First-principles data

Calculations on CdCrF6 (R-3) with vdW-DF-cx yield a maximum site-projected spin moment of 1.817 Bohr magnetons.
Calculations on the tantalum ruthenium silicide TaRuSi (No. 187) with mBEEF yield an E_form of -0.51 eV atom⁻¹.
Calculations on MgCrF6 (P312) with r2SCAN+U yield a volume per atom of 11.2 Å3/atom. In the lab, MgCrF6 (R-3) shows a volume of 12.29 Å³/atom (diffraction).
With r2SCAN, we obtain for intermetallic Au₈Zn₂Sn (No. 12) an average Bader volume of Au of 19.6 Å3, an average Bader volume of Zn of 11.1 Å3 and an average Bader volume of Sn of 20.6 Å3.
Calculations on intermetallic TiMnRhSn (No. 216) with HISS yield an elastic modulus C44 of 146.2 GPa, a Hill-averaged Poisson ratio of 0.238, a speed of sound (longitudinal, polycrystalline) of 6.422 km/s, a polycrystalline transverse sound velocity of 3.764 km/s and a Debye temperature (elastic) of 509.4 K.
Calculations on monoclinic lead tellurite with r2SCAN yield an energy above the convex hull of 9 meV/atom, a cohesive energy of 3.93 eV atom⁻¹, a crystallographic density Dx of 6.99 g/cc and a formation enthalpy with spin-orbit coupling of -1.135 eV atom⁻¹. In the lab, PbTeO3 (plumbotellurite, α, orthorhombic) shows a density of 7.2 g/cm³.
With r2SCAN, we obtain for intermetallic V₂Cr₆Mn (No. 12) a shear modulus μ of 97.5 GPa, a Young modulus of 227 GPa, a Poisson's ratio ν of 0.16, a crystallographic density Dx of 6.65 g/cc, a modulus of hydrostatic compression of 112 GPa and a universal elastic anisotropy (AU) of 0.26.
Calculations on intermetallic Ni₂AgCu₅ (No. 12) (ε_biax = +2% in the (010) plane) with HISS yield a computed energy gap of 0.00 eV.
Calculations on conduction electrons in calcium bismuth copper sulfide CaBiCuS₃ (No. 11) with HSE06 with spin–orbit coupling yield a 300 K Seebeck coefficient when doped to 1e+18 carriers per cubic centimeter of -504 μV K⁻¹, a 300 K Seebeck coefficient when doped to 1e+19 carriers per cubic centimeter of -307 μV K⁻¹, a 300 K Seebeck coefficient when doped to 1e+20 carriers per cubic centimeter of -122 μV K⁻¹ and a 300 K Seebeck coefficient when doped to 1e+21 carriers per cubic centimeter of -23 μV K⁻¹.
With PBEsol, we obtain for the (010) surface of AlGa₂P₂Sb (No. 8) (film 8.0 angstroms in thickness) a surface electron affinity χ of 4.23 eV.
With r2SCAN shifted to the HSE06 gap, we obtain for SrF2 (P-62m) a direct absorption onset at α = 1 μm⁻¹ of 9.07 eV, a computed absorption onset relative to the band gap of 0.03 eV, a direct absorption onset at α = 10 μm⁻¹ of 10.32 eV, a coefficient of direct absorption for 589 nm light of 0.00 per μm and an ideal solar conversion efficiency of a 0.5 micron thick PV cell without phonon-assisted absorption of 0.0 %.
With r2SCAN, we obtain for intermetallic Sc₄NiPdCu₂ (No. 166) (remark: metallic, and in good metals electrons carry most of the heat) a B/G of 2.68, a longitudinal sound velocity of 5.26 km/s, a shear wave velocity of 2.63 km/s, an average elastic wave velocity vm of 2.95 km/s, a θD of 342 K and a theoretical minimum κL of 0.89 W/m-K.
With r2SCAN, we obtain for N₅Nb₅O₁₄Sr₁₀ (No. 12) a spin polarization P of the electric current of 1 %.
Calculations on MnS2 (C2/m) with r2SCAN+rVV10 yield a me* along b of 0.62 m0, an electron effective mass perpendicular to the bc plane of 0.95 m0 and an electron effective mass me* along the c direction of 1.6 m0.
Calculations on tetragonal zircon BiVO4 (I41/amd) with r2SCAN yield a high-frequency dielectric constant ε∞ (r2SCAN) of 5.35.
With r2SCAN, we obtain for MgPd6In8 (R-3) a single-crystal elastic constant C15 of -2.0 GPa.
Calculations on Cd₂O₆TeTl₂ (No. 12) with HSE06 yield a computed energy gap of 2.23 eV.
Calculations on MnGa2 (P4/mmm) with PBEsol yield a plasma frequency per spin channel of 2.7 eV, a Fermi-level DOS for each spin direction of 0.34 per eV per atom, a spin-resolved e–ph coupling parameter, either spin of 0.36 and a transport electron-phonon coupling constant for each spin channel of 0.36.
Calculations on B₃CaHO₆ (No. 33) with r2SCAN yield a refractive index na (E ∥ a) of 1.659, a refractive index for light polarized along the b axis of 1.634 and an index of refraction for c-polarized light of 1.622. When B3CaHO6 (fabianite, P21/c) is measured, the refractive index is 1.6375 (at 589 nm, middle principal value).
Calculations on holes in CdSSeZn (No. 156) with HSE06 with spin–orbit coupling yield a maximum PF/τ at 300 K with a Seebeck coefficient of at least 100 μV/K in magnitude of 5.6 ×10¹⁰ W/(m K² s) and a maximum PF/τ at 600 K with a Seebeck coefficient of at least 100 μV/K in magnitude of 20 ×10¹⁰ W/(m K² s).
With r2SCAN, we obtain for intermetallic Y₃Ir (No. 63) a resistivity–mean free path product along the worst axis of 26.8 ×10⁻¹⁶ Ω m² and a spin polarization P of the electric current of 1 %.
With r2SCAN, we obtain for the sodium lithium scandium fluoride Na₃Li₃Sc₂F₁₂ (No. 230) an energy above the convex hull of 0.0 meV/atom, a cohesive energy of 4.90 eV atom⁻¹ and a crystallographic density Dx of 2.78 g/cc.
With r2SCAN, we obtain for double perovskite Ca₂NbO₆Sc a lattice vibrational free energy at 50 K of 63 meV/atom, a lattice vibrational free energy at 100 K of 62 meV/atom, a lattice vibrational free energy at 200 K of 54 meV/atom, a lattice vibrational free energy at 298 K of 38 meV/atom, a lattice vibrational free energy at 600 K of -48 meV/atom and a lattice vibrational free energy at 1000 K of -218 meV/atom.
Calculations on amorphous AlSiZrOx (Al:Si:Zr = 62:28:10) with r2SCAN+rVV10 (remark: a learned potential made the glass) yield a dens. of 3.160 g/cc, a Young modulus of 113.358 GPa, a mean coordination of the cations of 4.505, a bond length (mean) of 1.804 angstrom and an E_form of -3.159 eV atom⁻¹.
With HSE06, we obtain for GeSiTe₃ (No. 5) a volume per atom of 36.3 Å3/atom.
With r2SCAN, we obtain for the lanthanum nickel palladium germanide LaNiPdGe₂ (No. 129) a volume per atom of 18.1 Å3/atom.
With HSE06, we obtain for the cesium cerium plutonium telluride Cs₃CePu₂Te₆ (No. 12) a computed minimum direct band gap of 1.79 eV.
With r2SCAN+rVV10, we obtain for a Zr₃GeO₈ (101) [I-42m]/silver (111) [Fm-3m] junction (remark: this method missed its lab check) a static dielectric constant κ of the film's parent bulk crystal perpendicular to the interface of 24.4 and a bulk electronic dielectric constant of the film material normal to the interface of 4.86.
Calculations on BrCl₄Na₅ (No. 12) with HSE06 yield a volume per atom of 23.4 Å3/atom.
With r2SCAN, we obtain for BiO₆PbSb (No. 163) a Sb–O nearest-neighbor distance of 2.00 angstrom, a Pb–O nearest-neighbor distance of 2.17 angstrom and a Bi–O nearest-neighbor distance of 2.39 angstrom.
Calculations on the (010) surface of tin niobium selenide SnNb₅Se₈ (No. 12) (terminated by SnNb₅Se₈ over SnNb₅Se₈) with r2SCAN yield a workfunction of 4.57 eV.
Calculations on Mo₂O₉SbTb (No. 15) with HSE06 (remark: 4f levels left out) yield a computed minimum direct band gap of 4.27 eV.